When ScTiSbO6 in P-31c is calculated with r2SCAN+rVV10, the V/N is 11.3 Å³ per atom.

Experiment gives EuCu4P3 (P4/mmm) a volume of 15.31 Å³/atom (293 K, diffraction). We ran r2SCAN+rVV10 on EuCu4P3 in P4/mmm and found that its V/N is 14.7 Å³ per atom.

We ran r²SCAN on Ag2AuSbS4 in Pmn2_1 and found that its V/N is 23.9 Å³ per atom.

We ran PET-OMat-S (machine-learned potential) on CoFe2Si in Fm-3m and found that its V/N is 10.9 Å³ per atom.

We ran r2SCAN+rVV10 on C28H24O4 in P-1 and found that its V/N is 9.4 Å³ per atom.

When Mn3FeTe6 in R3 is calculated with r²SCAN, the V/N is 26.0 Å³ per atom.

We ran PET-MAD-S 1.6 (machine-learned potential) on Ga4AlN2As3 in R3m (biaxially strained by +2% in the (0001) plane) and found that its V/N is 18.2 Å³ per atom.

When BaRu2BP in I4mm is calculated with r²SCAN, the V/N is 18.8 Å³ per atom.

When Ti8CoPd3 in P4/mmm is calculated with MACE-MPA-0 (machine-learned potential), the V/N is 15.6 Å³ per atom.

When C2H6Cl5TaTe (Cmc21) is measured, the volume is 17.25 Å³/atom (100 K, diffraction). When C2H6Cl5TaTe in Cmc2_1 is calculated with MACE-MPA-0+D3(BJ) (machine-learned potential), the V/N is 18.1 Å³ per atom.

When ZrSn3O8 in P2_12_12 is calculated with GGA-PBEsol, the V/N is 12.1 Å³ per atom.

When MgPtIn in I4mm is calculated with r²SCAN, the V/N is 17.9 Å³ per atom.